Calculated properties

* ordered Sn0.25Si0.75O2 (Fmm2): PBE0@PBE theoretical band-gap energy 6.0 eV
* TaN (P-6m2), under -2.4% of biaxial strain in the (0001) plane: GGA-PBEsol cell parameter a 2.854 Å, c-axis lattice parameter 2.898 Å; vs measured: unstrained TaN (B_h, P-6m2): a = 2.936, c = 2.885 Å
* ordered Mo0.25W0.75 (Fm-3m): GGA-PBEsol density ρ 17.21 g/cc, average nearest-neighbor distance ⟨dNN⟩ 2.727 Å, cell parameter a 6.299 Å, mean separation ⟨d⟩ between molybdenum and its 8 closest neighbors 2.727 Å, mean separation ⟨d⟩ between tungsten and its 8 closest neighbors 2.727 Å
* NbNiOs2 (P4/mmm): r2SCAN meta-GGA net magnetization 0.0 μB/atom
* CaFe3O6 (C2/m): r2SCAN+U largest site-resolved magnetic moment 3.94 Bohr magnetons, μ0M 0.37 T, energetic preference for ferromagnetism over the lowest-lying alternative ordering -4 meV per magnetic atom
* KO2PbTl (C2/m): r2SCAN+rVV10 rigidity modulus 19.5 GPa, tensile modulus 49.7 GPa
* Cu3LiN2Na2 (C2/m): r2SCAN meta-GGA density ρ 3.86 g/cc, decomposition energy (negative if stable) -7 meV per atom, atomisation energy per atom 3.26 eV atom⁻¹
* B3Be (P-43m), spin-paired calculation: GGA-PBE density ρ 2.56 g/cc, atomisation energy per atom 5.42 eV atom⁻¹, electronic DOS g(EF) 0.11 per eV per atom
* CaF2-type CoSi2, uniaxially strained by -3% along [001], zero transverse strain: RPBE density of electronic states g(E) within roughly 0.2 eV on either side of the Fermi level 0.344 states/eV per atom, Fermi velocity averaged over the Fermi surface 7.381 10⁵ m/s, orientationally averaged unscreened plasma frequency 6.409 eV, ωp (basal plane) 6.478 eV, c-axis Drude plasma frequency 6.267 eV, ρ × λ (directional average) 9.246 10⁻¹⁶ Ω m²; vs measured: unstrained CoSi2 (Fm-3m): plasma energy = 5.8 eV (optical)
* Ir3Os6Ta (P21/m): GGA-PBE net magnetization 0.0 μB/atom
* Cl3CsCu2 (Cmcm): r2SCAN+rVV10 density ρ 4.14 g/cc, decomposition energy (negative if stable) 31 meV per atom, atomisation energy per atom 3.37 eV atom⁻¹
* CaMgIn2 (Fm-3m): HSE06 hybrid DFT net magnetization 0.0 μB/atom
* BeNi2Zn (P4/mmm): GGA-PBEsol ρph(300 K) along the most conductive axis 3.01 micro-ohm cm, ρ_max/ρ_min over crystal directions 1.77, Ziman resistivity ρe-ph at T = 77 K 0.49 micro-ohm cm, relative temperature coefficient of the electron-phonon resistivity, d(ln ρ)/dT, at 300 K 0.40 % per K, Drude transport lifetime τtr at T = 300 K 27.1 fs, plasma frequency (PBEsol) 6.53 eV
* MnRu2Te (Fm-3m): GGA-PBE density ρ 10.32 g/cc, decomposition energy (negative if stable) 273 meV per atom, atomisation energy per atom 4.81 eV atom⁻¹, electronic DOS g(EF) 0.49 per eV per atom
* Mg2Si (Fm-3m), +1.5% [001] uniaxial strain: PET-OMat-S (machine-learned potential) volume 22 Å³/atom; vs measured: unstrained Mg2Si (Fm-3m): volume = 21.22 Å³/atom (diffraction)
* BaBeO4Ti (P-3): HSE06 hybrid DFT theoretical minimum direct band gap 6.36 eV
* AlPO4 (P63mc), +1.2% biaxial strain in the (0001) plane: PBE+D4 electron effective mass 0.61 m₀
* AuSbTe (Pc): r2SCAN+D4 ΔEf -0.1 eV atom⁻¹
* HfO2: monoclinic HfO2 with 1 Ag, 2 N and 1 H added, and 3 O removed, structure fe21e2: PBEsol energy relative to the initial configuration -0.41 eV
* KNa2Cu3Te3 (P4/nmm): r2SCAN+rVV10 density ρ 5.17 g/cc, decomposition energy (negative if stable) 62 meV per atom, atomisation energy per atom 3.14 eV atom⁻¹
* zinc-blende SZn, +2.4% biaxial (001) strain at constant perpendicular cell length: r2SCAN+D3(BJ) direction-averaged hole mass mh (harmonic mean) 0.396 m₀, energy relative to the unstrained structure 11.52 meV per atom, direction-averaged in-plane stress σip (positive for tension) 3.790 GPa; vs measured: unstrained SZn (zincblende, F-43m): hole mass = 0.59 m_e (300 K)
* B2Co3Lu (P6/mmm), spin-paired calculation: r2SCAN meta-GGA density ρ 9.95 g/cc, atomisation energy per atom 5.58 eV atom⁻¹, electronic DOS g(EF) 0.509 per eV per atom
* Sn2AsBr (R-3m): r2SCAN+rVV10 volume 28 Å³/atom
* Br6MnRe (P-62m): r2SCAN+U net magnetization 0.0 μB/atom
* BaCd(SO4)2 (C2/m): HSE06 hybrid DFT volume 16 Å³/atom
* F3Mn2 (P-3m1): r2SCAN+U volume 14 Å³/atom
* Be2P2Pb (P-3m1): PET-MAD-S 1.6 (machine-learned potential) bulk modulus 72 GPa
* AlF4Na (Pnma): r2SCAN meta-GGA theoretical minimum direct band gap 7.57 eV
* Ca2Cl7Rb3 (I4/mmm): r2SCAN+rVV10 volume 32 Å³/atom
* ZnCdTe2 (P-4m2): Stillinger-Weber (force field) volume 31 Å³/atom
* BF4K (F-43m): r2SCAN+rVV10 theoretical band-gap energy 7.8 eV
* GeLaNi2 (R-3m): r2SCAN meta-GGA volume 18 Å³/atom